Computed values

[DFT-r2SCAN] SrAg2Se2 (P-3m1), on the lattice of SrAg2S2 (remark: without LO-TO splitting): highest Γ-point phonon frequency = 189 1/cm
[PET-OMat-S (machine-learned potential)] tetragonal BiCaCu (P4/nmm, no. 129) (remark: without LO-TO splitting): highest Γ-point phonon frequency = 172 1/cm
[r2SCAN+U] orthorhombic CrF6Li3 (Pna2_1, no. 33) (remark: without LO-TO splitting): highest Γ-point phonon frequency = 641 1/cm
[PET-OMat-S (machine-learned potential)] tetragonal Ba2H4Pt (I4/mmm, no. 139) (remark: without LO-TO splitting): highest Γ-point phonon frequency = 1926 1/cm
[rVV10] trigonal S2Se2TaW (P3m1, no. 156), (0001)-plane biaxial strain: +1% (remark: without LO-TO splitting): highest Γ-point phonon frequency = 379 1/cm
[DFT-r2SCAN] orthorhombic Li5N4Re (Pmmn, no. 59) (remark: without LO-TO splitting): highest Γ-point phonon frequency = 963 1/cm
[DFT-r2SCAN] beta-BaHfO8P2 (remark: has imaginary modes; without LO-TO splitting): highest Γ-point phonon frequency = 1211 1/cm
[r2SCANh] Zn2I3Br3 (C2) (remark: without LO-TO splitting): highest Γ-point phonon frequency = 216 1/cm
[DFT-HSE06] LuAgOS (Cmme) (remark: without LO-TO splitting): highest Γ-point phonon frequency = 539 1/cm
[DFT-PBEsol] rock-salt CaS (Fm-3m) (remark: without LO-TO splitting): highest Γ-point phonon frequency = 230 1/cm [experiment: highest zone-centre phonon 229 cm⁻¹ (single crystal, infrared reflection)]
[DFT-PBEsol] antifluorite dipotassium monosulfide, under uniaxial strain of +1% in the [111] direction (remark: without LO-TO splitting): highest Γ-point phonon frequency = 167 1/cm
[DFT-PBEsol] orthorhombic HfN4Ta3 (Pmmm, no. 47) (remark: without LO-TO splitting): highest Γ-point phonon frequency = 600 1/cm
[rVV10] rhombohedral Fe4Hf3In (R-3m, no. 166) (remark: without LO-TO splitting): highest Γ-point phonon frequency = 230 1/cm
[DFT-PBEsol] orthorhombic Fe2Gd2Mn (Immm, no. 71), under 5 GPa (remark: without LO-TO splitting): highest Γ-point phonon frequency = 245 1/cm
[r2SCAN+rVV10] Cs3CdI5 (Pnma) (remark: without LO-TO splitting): highest Γ-point phonon frequency = 166 1/cm
[DFT-r2SCAN] tetragonal AuPd5 (P4/mmm, no. 123) (remark: without LO-TO splitting): highest Γ-point phonon frequency = 210 1/cm
[DFT-PBEsol] cubic Cs2H6KRu (Fm-3m, no. 225) (remark: without LO-TO splitting): highest Γ-point phonon frequency = 1786 1/cm
[PBEsol+U] tetragonal AmOCl (americium(III) oxychloride) (P4/nmm, no. 129) (remark: without LO-TO splitting): highest Γ-point phonon frequency = 486 1/cm
[DFT-PBEsol] monoclinic AgCNS (C2/c, no. 15), under 12 GPa (remark: without LO-TO splitting): highest Γ-point phonon frequency = 2172 1/cm [experiment: AgCNS (C2/c) at ambient pressure: highest zone-centre phonon 2150 cm⁻¹ (powder, Raman)]
[DFT-PBEsol] orthorhombic ordered LaTa0.5Nb1.5Co2 (C222, no. 21) (remark: without LO-TO splitting): highest Γ-point phonon frequency = 264 1/cm
[HSE06+D3] rhombohedral InSe (indium(II) selenide) (R3m, no. 160) (remark: without LO-TO splitting): highest Γ-point phonon frequency = 237 1/cm [experiment: highest zone-centre phonon 225 cm⁻¹ (γ (3R), single crystal, A1 nonpolar mode, Raman scattering)]
[DFT-r2SCAN] SrNbO2N (Ima2) (remark: has imaginary modes; without LO-TO splitting): highest Γ-point phonon frequency = 960 1/cm
[PET-MAD-S 1.6 (machine-learned potential)] tetragonal Al2GaZn2 (I4/mmm, no. 139) (remark: without LO-TO splitting): highest Γ-point phonon frequency = 341 1/cm
[DFT-PBEsol] B19 PdTi (Pmma, no. 51) (remark: without LO-TO splitting): highest Γ-point phonon frequency = 248 1/cm